β-acetonitrile (C2H3N) (Cmc21), at 2 GPa
functional: DD-PBE0
calculated band gap: 9.90 eV

Na₂Tl₃AgBr₆ (C2/m)
functional: r2SCAN+rVV10
field gradient Vzz (Na): 0.173 ×10²¹ V/m²
field gradient's asymmetry (Na): 0.15
quadrupole coupling size (Na): 0.435 MHz
highest NQR line (Na): 0.218 MHz
field gradient Vzz (Ag): -1.67 ×10²¹ V/m²
field gradient's asymmetry (Ag): 0.81

YHfCu₂Sn₂ (P3̄m1)
functional: r²SCAN
states at the Fermi level per eV per atom of its element (Y 4d): 0.47
states at the Fermi level per eV per atom of its element (Hf 5d): 0.85
states at the Fermi level per eV per atom of its element (Cu 3d): 0.068
states at the Fermi level per eV per atom of its element (Sn 5s): 0.005
states at the Fermi level per eV per atom of its element (Sn 5p): 0.15

Rh₃PdGe₄ (Pm)
functional: r²SCAN
formation energy: -0.55 eV/atom

BeAl₂Te₃Se (P1)
functional: r2SCAN+rVV10
formation energy: -0.62 eV/atom

LaY4Al5 (P4/mmm)
functional: r²SCAN
plasma frequency: 3.10 eV
rms Fermi velocity: 5.02 ×10⁵ m/s
resistivity times mean free path: 27.6 ×10⁻¹⁶ Ω m²
lowest plasma frequency: 2.28 eV
highest plasma frequency: 3.43 eV
resistivity times mean free path along best axis: 22.9 ×10⁻¹⁶ Ω m²

Mg₃Y₂Au₄ (P3̄m1), (0001) facet, 9.5 Å thick
functional: MS0
work function: 3.65 eV

Nb₁₂IrSn₃ (Pmmm)
functional: r²SCAN
absorption of a small sphere in water (400 to 700 nm): 12 μm²/μm³
absorption of a small sphere in water (700 to 1350 nm): 3.4 μm²/μm³

C₆H₆N₂O₂Te (P1̄)
functional: r2SCAN+D3(BJ)
remark: without LO-TO splitting
highest zone-center phonon frequency: 3473 cm-1

Sc₂Ti (C2/m)
functional: r²SCAN
states at the Fermi level: 0.65 per eV per atom

LaFeGa₃ (Pm3̄m)
functional: r²SCAN
plasma frequency: 1.81 eV
rms Fermi velocity: 2.68 ×10⁵ m/s
resistivity times mean free path: 47.0 ×10⁻¹⁶ Ω m²

ordered Ba₀.₅Ca₀.₅Y₂ (P4/mmm)
functional: r²SCAN
bulk modulus: 25 GPa

orthorhombic Si₂N₂O(110)/rhombohedral Ga₇Te₁₀(011̄2) heterostructure
functional: r2SCAN+rVV10 with HSE06 band edges
valence offset (film less substrate): -1.57 eV
conduction offset (film less substrate): 3.60 eV

ScCo₂C (P6₂22)
functional: DFT-LDA
calculated band gap: 0.00 eV

Sc₂CoSb (P2₁/m)
functional: r²SCAN
quadrupole coupling size (Sb): 113 MHz
highest NQR line (Sb): 33.6 MHz

Rb₂NaHgF₆ (I4/m)
functional: r²SCAN
energy above hull: 0.0 meV/atom
cohesive energy: 3.18 eV/atom
density: 5.00 g/cm³
formation energy with spin-orbit coupling: -2.358 eV/atom

1T-TiS2 (P-3m1), +1% uniaxial strain along [11-20]
functional: rVV10
calculated band gap: 0.00 eV
expt.: unstrained TiS2 (CdI2 type, P-3m1): band gap 0.3 eV (single crystal)

cubic perovskite CaTiO₃
functional: SOGGA
median energy of the optical transitions: 5.702 eV

BaTa₃Se₆ (P6₃/mcm)
functional: r2SCAN+rVV10
permittivity at 633 nm (ε1): 11
permittivity at 633 nm (ε2): 4.0

Ca₃ScIn₄ (P4/mmm)
functional: r²SCAN
nearest neighbours (Sc–In): 3.10 Å
nearest neighbours (Ca–In): 3.30 Å

Na₂AsInTe₄ (P2/m)
functional: HSE
calculated smallest direct gap: 0.854 eV

SrCa2Ga6 (P6/mmm)
functional: r²SCAN
formation energy: -0.58 eV/atom

γ-TiCu (P4/nmm)
functional: EAM (force field)
volume: 14.8 Å³/atom
expt.: volume 14.22 Å³/atom (diffraction)

LaBr₂I (R3̄m)
functional: rVV10
hole mass (harmonic mean over directions): 1.124 m_e